DFT results

Task: estimate the r²SCAN+rVV10 result for monoclinic Au2Sn2Sb in Cc, monoclinic.
Answer: energy above the convex hull 94 meV atom⁻¹, cohesive energy (E_coh) 3.50 eV/atom, N(EF) 0.39 per eV per atom, Sommerfeld parameter γ from the bare DOS at EF 4.55 mJ/(mol K²), D_calc 10.13 g/cm^3 and ΔHf (incl. SOC) -0.044 eV/atom

Task: estimate the r²SCAN, harmonic result for PrNiPbH2 in P63/mmc.
Answer: r2SCAN vibrational entropy at 298 K 132.0 J/(mol K), highest Γ-point phonon frequency without LO-TO splitting (r2SCAN) 1526 cm^-1, r2SCAN most negative phonon frequency (0 if no imaginary modes) 0 cm^-1, lowest zone-center optical phonon frequency from r2SCAN (imaginary modes shown as negative) 70 cm^-1, first moment of the normalized r2SCAN phonon density of states 436 cm^-1 and DFT-r2SCAN zero point energy 81.1 meV atom⁻¹

Task: estimate the r²SCAN result for Cu3Au-type MgPt3.
Answer: energy above the convex hull 0.0 meV atom⁻¹, cohesive energy (E_coh) 5.31 eV/atom, N(EF) 0.94 per eV per atom, Sommerfeld parameter γ from the bare DOS at EF 8.88 mJ/(mol K²), D_calc 16.7 g/cm^3 and ΔHf (incl. SOC) -0.595 eV/atom
Experimentally, it has a formation enthalpy of -178 kJ/mol (powder, 298 K, solution calorimetry in tin).

Q: What does PBEsol+DMFT give for trigonal WVN in P3m1, trigonal?
A: The electronic specific-heat coefficient γ is 6.657 mJ/(mol K²).

Task: estimate the PBEsol+DMFT result for rhombohedral Pd3NiSn2Sb6 in R-3, rhombohedral.
Answer: electronic specific-heat coefficient γ 8.54 mJ/(mol K²)

Q: What does r²SCAN give for tetragonal YRu2RhB in P4/mmm, tetragonal?
A: The energy above the convex hull is 73 meV atom⁻¹, the cohesive energy (E_coh) is 6.15 eV/atom, the N(EF) is 0.56 per eV per atom, the Sommerfeld parameter γ from the bare DOS at EF is 6.55 mJ/(mol K²) and the D_calc is 9.23 g/cm^3.

Task: estimate the PBEsol+DMFT result for tetragonal CrRu2Zn2 in I4/mmm, tetragonal.
Answer: electronic specific-heat coefficient γ 12.290 mJ/(mol K²)

Task: estimate the PBEsol+DMFT at 600 K with a fixed double counting result for tetragonal LaNiGe3 in I4mm, tetragonal.
Answer: DMFT magnetic-ion character of the band-edge states (lesser of the two edge values, 0 if there is no gap or a broad band defines it) 0.00 % and electronic heat capacity coefficient by DMFT 3.0 mJ/(mol K²)

Q: What does r²SCAN give for tetragonal Ca2MgIn in P4/mmm, tetragonal?
A: The energy above the convex hull is 14 meV atom⁻¹, the cohesive energy (E_coh) is 2.43 eV/atom, the N(EF) is 0.46 per eV per atom, the Sommerfeld parameter γ from the bare DOS at EF is 4.32 mJ/(mol K²) and the D_calc is 3.13 g/cm^3.

Task: estimate the PBEsol+DMFT result for tetragonal Ni4Al in I4/m, tetragonal.
Answer: electronic specific-heat coefficient γ 17.180 mJ/(mol K²)

Task: estimate the r²SCAN+rVV10 result for monoclinic Na2UPuTe4 in P2/m, monoclinic.
Answer: energy above the convex hull 0.0 meV atom⁻¹, cohesive energy (E_coh) 4.02 eV/atom, N(EF) 0.30 per eV per atom, Sommerfeld parameter γ from the bare DOS at EF 5.60 mJ/(mol K²), D_calc 6.63 g/cm^3 and ΔHf (incl. SOC) -1.241 eV/atom

Q: What does PBEsol+DMFT give for Mn3Fe in I4/mmm?
A: The electronic specific-heat coefficient γ is 28.204 mJ/(mol K²).

Task: estimate the r²SCAN result for tetragonal Sr2MnRh4Sn3 in P-4m2, tetragonal.
Answer: energy above the convex hull 28 meV atom⁻¹, cohesive energy (E_coh) 4.47 eV/atom, N(EF) 0.43 per eV per atom, Sommerfeld parameter γ from the bare DOS at EF 10.2 mJ/(mol K²), D_calc 7.70 g/cm^3 and ΔHf (incl. SOC) -0.627 eV/atom

Task: estimate the PBEsol+DMFT result for the (100) surface of YTi2Al4 in I4/mmm (6.8 Å film).
Answer: electronic specific-heat coefficient γ 22.295 mJ/(mol K²)

Q: What does r²SCAN give for tetragonal Hf3Al2 in P4_2/mnm, tetragonal?
A: The energy above the convex hull is 37 meV atom⁻¹, the cohesive energy (E_coh) is 5.63 eV/atom, the N(EF) is 0.92 per eV per atom, the Sommerfeld parameter γ from the bare DOS at EF is 10.90 mJ/(mol K²), the D_calc is 10 g/cm^3 and the ΔHf (incl. SOC) is -0.382 eV/atom.
In experiments on Hf3Al2 (P42/mnm), the density is 9.941 g/cm³ (X-ray).

Task: estimate the PBEsol+DMFT result for Ti2ZnN MAX phase.
Answer: electronic specific-heat coefficient γ 5.980 mJ/(mol K²)

Task: estimate the PBEsol+DMFT result for tetragonal LaTi2InC in P4/mmm, tetragonal.
Answer: electronic specific-heat coefficient γ 23.065 mJ/(mol K²)

Task: estimate the r²SCAN result for monoclinic Mn19Ge12 in C2, monoclinic.
Answer: energy above the convex hull 68 meV atom⁻¹, cohesive energy (E_coh) 3.60 eV/atom, N(EF) 0.52 per eV per atom, Sommerfeld parameter γ from the bare DOS at EF 38.1 mJ/(mol K²) and D_calc 6.68 g/cm^3

Task: estimate the PBEsol+DMFT result for a (110)-oriented tetragonal Zr2Ni2GeSb surface in I-42d, tetragonal (t_film = 4.2 Å).
Answer: electronic specific-heat coefficient γ 31.008 mJ/(mol K²)

Task: estimate the r²SCAN result for triclinic CuGeF6 in P-1, triclinic.
Answer: phonon contribution to the entropy (T = 50 K) 12.8 J/(mol K), phonon contribution to the entropy (T = 100 K) 46.4 J/(mol K), phonon contribution to the entropy (T = 200 K) 117.6 J/(mol K), phonon contribution to the entropy (T = 298 K) 176.0 J/(mol K), phonon contribution to the entropy (T = 600 K) 299.2 J/(mol K) and phonon contribution to the entropy (T = 1000 K) 397.6 J/(mol K)

Q: What does r²SCAN give for a-Zr–Al–Ni (55 at.% Zr, 27 at.% Al and 18 at.% Ni) (remark: a learned potential made the glass)?
A: The phonon entropy Sph (T = 300 K) is 4.03 k_B per atom and the ZPE is 32.5 meV atom⁻¹.

Q: What does r²SCAN, harmonic give for monoclinic Sc2Ti2O7 in C2/m, monoclinic?
A: The upper-to-lower edge frequency ratio of the lowest phonon band gap (r2SCAN, 1 if no gap) is 1.02, the DFT-r2SCAN zero point energy is 72.0 meV atom⁻¹ and the r2SCAN vibrational entropy at 298 K is 194 J/(mol K).

Q: What does r²SCAN give for tetragonal CaLa2Ni2 in P4/mbm, tetragonal?
A: The energy above the convex hull is 75 meV atom⁻¹, the cohesive energy (E_coh) is 3.99 eV/atom, the N(EF) is 0.90 per eV per atom, the Sommerfeld parameter γ from the bare DOS at EF is 10.55 mJ/(mol K²) and the D_calc is 5.78 g/cm^3.

Q: What does r²SCAN+rVV10 give for monoclinic Ba2PdP3 in P2_1/c, monoclinic?
A: The energy above the convex hull is 0.0 meV atom⁻¹, the cohesive energy (E_coh) is 4.35 eV/atom, the N(EF) is 0.40 per eV per atom, the Sommerfeld parameter γ from the bare DOS at EF is 5.70 mJ/(mol K²) and the D_calc is 5.29 g/cm^3.

Q: What does r²SCAN give for monoclinic Sr4RhSb in C2/c, monoclinic?
A: The energy above the convex hull is 57 meV atom⁻¹, the cohesive energy (E_coh) is 3.12 eV/atom, the N(EF) is 0.37 per eV per atom, the Sommerfeld parameter γ from the bare DOS at EF is 5.16 mJ/(mol K²), the D_calc is 4.38 g/cm^3 and the ΔHf (incl. SOC) is -0.593 eV/atom.

Q: What does r²SCAN give for rhombohedral MgZrO3 in R3c, rhombohedral?
A: The phonon contribution to the entropy (T = 50 K) is 2.5 J/(mol K), the phonon contribution to the entropy (T = 100 K) is 14.5 J/(mol K), the phonon contribution to the entropy (T = 200 K) is 50.0 J/(mol K), the phonon contribution to the entropy (T = 298 K) is 83.5 J/(mol K), the phonon contribution to the entropy (T = 600 K) is 158.5 J/(mol K) and the phonon contribution to the entropy (T = 1000 K) is 219.0 J/(mol K).

Task: estimate the r²SCAN+rVV10 result for orthorhombic CaLa4Bi5 in Immm, orthorhombic.
Answer: energy above the convex hull 47 meV atom⁻¹, cohesive energy (E_coh) 4.37 eV/atom, N(EF) 0.45 per eV per atom, Sommerfeld parameter γ from the bare DOS at EF 10.5 mJ/(mol K²), D_calc 7.57 g/cm^3 and ΔHf (incl. SOC) -1.201 eV/atom

Task: estimate the r²SCAN result for EuPtGe3 in I4mm.
Answer: phonon contribution to the entropy (T = 50 K) 28.5 J/(mol K), phonon contribution to the entropy (T = 100 K) 79.0 J/(mol K), phonon contribution to the entropy (T = 200 K) 151.5 J/(mol K), phonon contribution to the entropy (T = 298 K) 198.5 J/(mol K), phonon contribution to the entropy (T = 600 K) 284.0 J/(mol K) and phonon contribution to the entropy (T = 1000 K) 347.5 J/(mol K)

Task: estimate the PBEsol+DMFT result for monoclinic NiPt in P2/m, monoclinic (uniaxially strained by +1% along [001]).
Answer: electronic specific-heat coefficient γ 16.136 mJ/(mol K²)
As measured, unstrained Pt0.5Ni0.5 (alloy, disordered fcc, Fm-3m) has a Sommerfeld coefficient of 12.81 mJ/(mol K²) (polycrystal, disordered, low-temperature specific heat).

Task: estimate the PBEsol+DMFT result for hexagonal TiS in P6_3/mmc, hexagonal (uniaxially strained by -2.4% along [1-100]).
Answer: electronic specific-heat coefficient γ 3.238 mJ/(mol K²)

Task: estimate the r²SCAN result for monoclinic Pd8P2Te in C2/m, monoclinic.
Answer: energy above the convex hull 51 meV atom⁻¹, cohesive energy (E_coh) 4.22 eV/atom, N(EF) 0.37 per eV per atom, Sommerfeld parameter γ from the bare DOS at EF 9.7 mJ/(mol K²), D_calc 10.14 g/cm^3 and ΔHf (incl. SOC) -0.408 eV/atom

Task: estimate the r²SCAN+rVV10 result for monoclinic Ta2WS6 in C2/m, monoclinic.
Answer: energy above the convex hull 84 meV atom⁻¹, cohesive energy (E_coh) 5.86 eV/atom, N(EF) 0.29 per eV per atom, Sommerfeld parameter γ from the bare DOS at EF 6.21 mJ/(mol K²), D_calc 6.98 g/cm^3 and ΔHf (incl. SOC) -1.018 eV/atom